Calculated properties

formula, space group, case, lab value, method, remark, static relative permittivity
NaInAl2Te4, I422, -, -, r2SCAN+rVV10, -, 32.7
InAlN2, Pmc21, -, -, r²SCAN, -, 10.1
monoclinic LiBO₂, -, -, -, r²SCAN, -, 5.1
Ta₂O₅, C2/m, -, Ta2O5 (phase not stated): static permittivity = 26, r²SCAN, -, 37.3
Y5As2O10(N3), C2/m, -, -, r2SCAN+rVV10, -, 13.0
PbTeF₆, Fdd2, -, -, r²SCAN, -, 17.9
Na2ScIO6, R-3, -, -, r²SCAN, -, 19.9
GaLiS₂, P3̄m1, +1.5% biaxial strain in the (0001) plane, -, PBEsol, -, 22.2
K3BF6, Fm-3m, -, -, r²SCAN, -, 11.9
CaBr₂, C2/c, -, -, r2SCAN+rVV10, -, 5.6
cubic NaClO₃, -, -, static permittivity = 5.28, r²SCAN, -, 5.1
ZrHfSr₂O₆, P4/mbm, -, -, PBEsol, -, 40.5
BiAgF₄, R3̄m, on the lattice of NaBiF4, -, LDA, -, 14.4
Pa₄N₆S, R3̄m, -, -, r²SCAN, -, 34.0
Na₄SiGeO₆, Cm, -, -, PBEsol, -, 5.8
Al₂AsSb, P4̄m2, -, -, PBE, doubtful, 12.9
InScN₂, P3m1, on the lattice of ScGaN2, -, PBEsol, -, 11.0
MgGeN₂, I4̄2d, -, -, PBEsol, -, 9.3
RbI, Pm3̄m, on the lattice of KI, unstrained RbI (Fm-3m): static permittivity = 4.91 (290 K), LDA, -, 6.2
bulk Janus 3R-MoSSe, -, -1% uniaxial strain along [11-20], -, PBE+D3(BJ), -, 14.4
HgK₆Te₄, P6₃mc, -, -, r2SCAN+rVV10, -, 7.8
Mg₂NaRbF₆, P4mm, -, -, r²SCAN, -, 14.2
GeSiO4, Cmmm, +1.5% shear strain between [001] and [010], -, LDA, -, 11.8
Lu₂TeO₆, P4₂/mnm, -, -, HSE06, -, 12.4
SnGe₂Si₃N₈, C2, -, -, PBEsol, -, 11.8
SnAgNaBaSe₄, C2, at 4 GPa, -, PBE, doubtful, 14.8
CaF2, Fm-3m, -, static permittivity = 6.85 (audio frequency), PBE, -, 8.7
LaKTe₂, R3̄m, -, -, r²SCAN, -, 11.9
AlGa₂P₂As, P3m1, -, -, PBE, doubtful, 12.7
Zr₂HfPb₃O₉, P3m1, -1.5% biaxial strain in the (0001) plane, -, PBEsol, -, 50.3
2H-SnS2, P-3m1, -1.6% biaxial strain in the (0001) plane, unstrained SnS2 (P-3m1): static permittivity = 17.8 (in the basal plane), PBE+D3(BJ), -, 14.7
MgAg₂I₄, I4̄2m, -, -, r2SCAN+rVV10, -, 5.7